{"formula": "tetragonal Cu3 Sc1 Zr2", "sg": "No. 123", "xc": "r²SCAN", "E_hull [meV per atom]": 37, "cohesive energy (E_coh) [eV per atom]": 4.68, "DOS(E_F) [per eV per atom]": 0.62, "unenhanced Sommerfeld coefficient γ [mJ/(mol K²)]": 8.82, "D_calc [g/cc]": 6.72}
{"formula": "rhombohedral Ag6 Al3 Ca2", "sg": "No. 167", "xc": "r²SCAN", "E_hull [meV per atom]": 0.0, "cohesive energy (E_coh) [eV per atom]": 3.19, "DOS(E_F) [per eV per atom]": 0.40, "unenhanced Sommerfeld coefficient γ [mJ/(mol K²)]": 10.3, "D_calc [g/cc]": 6.06}
{"formula": "monoclinic Ba1 H8 Mo2", "sg": "No. 8", "xc": "r²SCAN", "E_hull [meV per atom]": 21, "cohesive energy (E_coh) [eV per atom]": 3.06, "DOS(E_F) [per eV per atom]": 0.019, "unenhanced Sommerfeld coefficient γ [mJ/(mol K²)]": 0.6, "D_calc [g/cc]": 5.03}
{"formula": "cubic Ca3 Cd8 Pt4", "sg": "No. 225", "xc": "r²SCAN", "E_hull [meV per atom]": 9, "cohesive energy (E_coh) [eV per atom]": 3.07, "DOS(E_F) [per eV per atom]": 0.45, "unenhanced Sommerfeld coefficient γ [mJ/(mol K²)]": 15.9, "D_calc [g/cc]": 9.62, "formation energy E_f calculated with spin–orbit coupling (SOC) [eV per atom]": -0.546}
{"formula": "tetragonal La1 Nb2 O8 Sr1", "sg": "No. 82", "xc": "r²SCAN", "E_hull [meV per atom]": 119, "cohesive energy (E_coh) [eV per atom]": 6.50, "DOS(E_F) [per eV per atom]": 0.59, "unenhanced Sommerfeld coefficient γ [mJ/(mol K²)]": 16.7, "D_calc [g/cc]": 5.23}
{"formula": "tetragonal Ir4 La2 Ni1 P3", "sg": "No. 115", "xc": "r²SCAN", "E_hull [meV per atom]": 52, "cohesive energy (E_coh) [eV per atom]": 6.10, "DOS(E_F) [per eV per atom]": 0.36, "unenhanced Sommerfeld coefficient γ [mJ/(mol K²)]": 8.5, "D_calc [g/cc]": 11.79, "formation energy E_f calculated with spin–orbit coupling (SOC) [eV per atom]": -0.968}
{"formula": "tetragonal Pt4 Si1", "sg": "No. 129", "xc": "r²SCAN", "E_hull [meV per atom]": 4, "cohesive energy (E_coh) [eV per atom]": 5.96, "DOS(E_F) [per eV per atom]": 0.45, "unenhanced Sommerfeld coefficient γ [mJ/(mol K²)]": 5.30, "D_calc [g/cc]": 17.45, "formation energy E_f calculated with spin–orbit coupling (SOC) [eV per atom]": -0.453}
{"formula": "Y4FeB14", "sg": "P4/mnc", "xc": "r²SCAN", "E_hull [meV per atom]": 0.0, "cohesive energy (E_coh) [eV per atom]": 6.32, "DOS(E_F) [per eV per atom]": 0.19, "unenhanced Sommerfeld coefficient γ [mJ/(mol K²)]": 8.7, "D_calc [g/cc]": 4.76}
{"formula": "orthorhombic Bi1 Cu2 O4", "sg": "No. 70", "xc": "r2SCAN+U", "E_hull [meV per atom]": 113, "DOS(E_F) [per eV per atom]": 0.27, "unenhanced Sommerfeld coefficient γ [mJ/(mol K²)]": 4.48, "D_calc [g/cc]": 7.95, "formation energy E_f calculated with spin–orbit coupling (SOC) [eV per atom]": -0.796}
{"formula": "orthorhombic Nb1 Sn1 Ti2", "sg": "No. 40", "xc": "r²SCAN", "E_hull [meV per atom]": 56, "cohesive energy (E_coh) [eV per atom]": 5.07, "DOS(E_F) [per eV per atom]": 1.09, "unenhanced Sommerfeld coefficient γ [mJ/(mol K²)]": 10.28, "D_calc [g/cc]": 6.99, "formation energy E_f calculated with spin–orbit coupling (SOC) [eV per atom]": -0.302}
{"formula": "cubic Co1 Mo1 Ti1 V1", "sg": "No. 216", "xc": "r²SCAN", "E_hull [meV per atom]": 102, "cohesive energy (E_coh) [eV per atom]": 5.10, "DOS(E_F) [per eV per atom]": 0.39, "unenhanced Sommerfeld coefficient γ [mJ/(mol K²)]": 3.64, "D_calc [g/cc]": 7.75}
{"formula": "tetragonal As2 Cu4 Sr1", "sg": "No. 136", "xc": "r²SCAN", "E_hull [meV per atom]": 53, "cohesive energy (E_coh) [eV per atom]": 3.68, "DOS(E_F) [per eV per atom]": 0.22, "unenhanced Sommerfeld coefficient γ [mJ/(mol K²)]": 3.71, "D_calc [g/cc]": 7.15}
{"formula": "tetragonal Ge6 Rh4 Y1", "sg": "No. 121", "xc": "r²SCAN", "E_hull [meV per atom]": 33, "cohesive energy (E_coh) [eV per atom]": 5.07, "DOS(E_F) [per eV per atom]": 0.30, "unenhanced Sommerfeld coefficient γ [mJ/(mol K²)]": 7.8, "D_calc [g/cc]": 8.10}
{"formula": "monoclinic Ni1 Pd8 V2", "sg": "No. 12", "xc": "r²SCAN", "E_hull [meV per atom]": 53, "cohesive energy (E_coh) [eV per atom]": 4.43, "DOS(E_F) [per eV per atom]": 0.67, "unenhanced Sommerfeld coefficient γ [mJ/(mol K²)]": 17.4, "D_calc [g/cc]": 10.63}
{"formula": "tetragonal Fe1 Ni9 Ti2", "sg": "No. 123", "xc": "r²SCAN", "E_hull [meV per atom]": 22, "cohesive energy (E_coh) [eV per atom]": 4.99, "DOS(E_F) [per eV per atom]": 0.35, "unenhanced Sommerfeld coefficient γ [mJ/(mol K²)]": 10.0, "D_calc [g/cc]": 8.38}
{"formula": "rhombohedral Ca1 Cu6 Ga12", "sg": "No. 166", "xc": "r²SCAN", "E_hull [meV per atom]": 124, "cohesive energy (E_coh) [eV per atom]": 3.20, "DOS(E_F) [per eV per atom]": 0.27, "unenhanced Sommerfeld coefficient γ [mJ/(mol K²)]": 12.3, "D_calc [g/cc]": 6.79}
{"formula": "rhombohedral Cu1 Ga2 La1 Ni4", "sg": "No. 166", "xc": "r²SCAN", "E_hull [meV per atom]": 66, "cohesive energy (E_coh) [eV per atom]": 4.35, "DOS(E_F) [per eV per atom]": 0.45, "unenhanced Sommerfeld coefficient γ [mJ/(mol K²)]": 8.48, "D_calc [g/cc]": 8.17}
{"formula": "CaYGa3", "sg": "Cmcm", "xc": "r²SCAN", "E_hull [meV per atom]": 44, "cohesive energy (E_coh) [eV per atom]": 3.58, "DOS(E_F) [per eV per atom]": 0.57, "unenhanced Sommerfeld coefficient γ [mJ/(mol K²)]": 6.70, "D_calc [g/cc]": 4.83}
{"formula": "orthorhombic Sc1 Se1 Zr1", "sg": "No. 63", "xc": "r²SCAN", "E_hull [meV per atom]": 80, "cohesive energy (E_coh) [eV per atom]": 5.23, "DOS(E_F) [per eV per atom]": 0.33, "unenhanced Sommerfeld coefficient γ [mJ/(mol K²)]": 2.34, "D_calc [g/cc]": 5.45}
{"formula": "orthorhombic B1 W3", "sg": "No. 63", "xc": "r²SCAN", "E_hull [meV per atom]": 77, "cohesive energy (E_coh) [eV per atom]": 7.65, "DOS(E_F) [per eV per atom]": 0.49, "unenhanced Sommerfeld coefficient γ [mJ/(mol K²)]": 4.64, "D_calc [g/cc]": 17.59, "formation energy E_f calculated with spin–orbit coupling (SOC) [eV per atom]": -0.117}
{"formula": "orthorhombic Ga3 In1 Sr2", "sg": "No. 69", "xc": "r²SCAN", "E_hull [meV per atom]": 37, "cohesive energy (E_coh) [eV per atom]": 2.99, "DOS(E_F) [per eV per atom]": 0.41, "unenhanced Sommerfeld coefficient γ [mJ/(mol K²)]": 5.76, "D_calc [g/cc]": 5.03}
{"formula": "Sc2Rh4InGa", "sg": "P4/mmm", "xc": "r²SCAN", "E_hull [meV per atom]": 10, "cohesive energy (E_coh) [eV per atom]": 5.35, "DOS(E_F) [per eV per atom]": 0.14, "unenhanced Sommerfeld coefficient γ [mJ/(mol K²)]": 2.72, "D_calc [g/cc]": 9.16}
{"formula": "YTi2Si4", "sg": "Immm", "xc": "r²SCAN", "E_hull [meV per atom]": 102, "cohesive energy (E_coh) [eV per atom]": 5.23, "DOS(E_F) [per eV per atom]": 0.47, "unenhanced Sommerfeld coefficient γ [mJ/(mol K²)]": 7.84, "D_calc [g/cc]": 4.26}
{"formula": "triclinic Mg1 Rh4 Zn7", "sg": "No. 2", "xc": "r²SCAN", "E_hull [meV per atom]": 104, "cohesive energy (E_coh) [eV per atom]": 3.15, "DOS(E_F) [per eV per atom]": 0.31, "unenhanced Sommerfeld coefficient γ [mJ/(mol K²)]": 8.6, "D_calc [g/cc]": 8.85}
{"formula": "tetragonal In1 Rh2 U2", "sg": "No. 127", "xc": "r²SCAN", "E_hull [meV per atom]": 23, "cohesive energy (E_coh) [eV per atom]": 5.41, "DOS(E_F) [per eV per atom]": 0.92, "unenhanced Sommerfeld coefficient γ [mJ/(mol K²)]": 10.85, "D_calc [g/cc]": 12.56, "formation energy E_f calculated with spin–orbit coupling (SOC) [eV per atom]": -0.605, "lab value": "Sommerfeld coefficient = 280 mJ/(mol K²)"}
{"formula": "rhombohedral Ag3 Cr8 Mn1 S16", "sg": "No. 160", "xc": "r²SCAN", "E_hull [meV per atom]": 2, "cohesive energy (E_coh) [eV per atom]": 3.98, "DOS(E_F) [per eV per atom]": 0.34, "unenhanced Sommerfeld coefficient γ [mJ/(mol K²)]": 22.4, "D_calc [g/cc]": 4.17}
{"formula": "tetragonal Ge2 Mg2 Rh1", "sg": "No. 127", "xc": "r²SCAN", "E_hull [meV per atom]": 45, "cohesive energy (E_coh) [eV per atom]": 3.75, "DOS(E_F) [per eV per atom]": 0.18, "unenhanced Sommerfeld coefficient γ [mJ/(mol K²)]": 2.20, "D_calc [g/cc]": 5.78}
{"formula": "orthorhombic Ba2 Ge3 Si1", "sg": "No. 69", "xc": "r²SCAN", "E_hull [meV per atom]": 85, "cohesive energy (E_coh) [eV per atom]": 3.90, "DOS(E_F) [per eV per atom]": 0.37, "unenhanced Sommerfeld coefficient γ [mJ/(mol K²)]": 5.22, "D_calc [g/cc]": 5.15}
{"formula": "ScHf", "sg": "P-6m2", "xc": "r²SCAN", "E_hull [meV per atom]": 39, "cohesive energy (E_coh) [eV per atom]": 5.16, "DOS(E_F) [per eV per atom]": 1.12, "unenhanced Sommerfeld coefficient γ [mJ/(mol K²)]": 5.28, "D_calc [g/cc]": 8.00, "formation energy E_f calculated with spin–orbit coupling (SOC) [eV per atom]": 0.029}
{"formula": "monoclinic Ga1 Ir2 Y2", "sg": "No. 15", "xc": "r²SCAN", "E_hull [meV per atom]": 0.0, "cohesive energy (E_coh) [eV per atom]": 6.01, "DOS(E_F) [per eV per atom]": 0.64, "unenhanced Sommerfeld coefficient γ [mJ/(mol K²)]": 7.50, "D_calc [g/cc]": 10.36, "formation energy E_f calculated with spin–orbit coupling (SOC) [eV per atom]": -0.933}
{"formula": "orthorhombic Al4 Ir3 Mn1", "sg": "No. 47", "xc": "r²SCAN", "E_hull [meV per atom]": 59, "cohesive energy (E_coh) [eV per atom]": 5.71, "DOS(E_F) [per eV per atom]": 0.32, "unenhanced Sommerfeld coefficient γ [mJ/(mol K²)]": 6.08, "D_calc [g/cc]": 11.4, "formation energy E_f calculated with spin–orbit coupling (SOC) [eV per atom]": -0.816}
{"formula": "rhombohedral Ca1 La3 Pt8", "sg": "No. 160", "xc": "r²SCAN", "E_hull [meV per atom]": 2, "cohesive energy (E_coh) [eV per atom]": 6.08, "DOS(E_F) [per eV per atom]": 0.52, "unenhanced Sommerfeld coefficient γ [mJ/(mol K²)]": 14.6, "D_calc [g/cc]": 14.22, "formation energy E_f calculated with spin–orbit coupling (SOC) [eV per atom]": -1.112}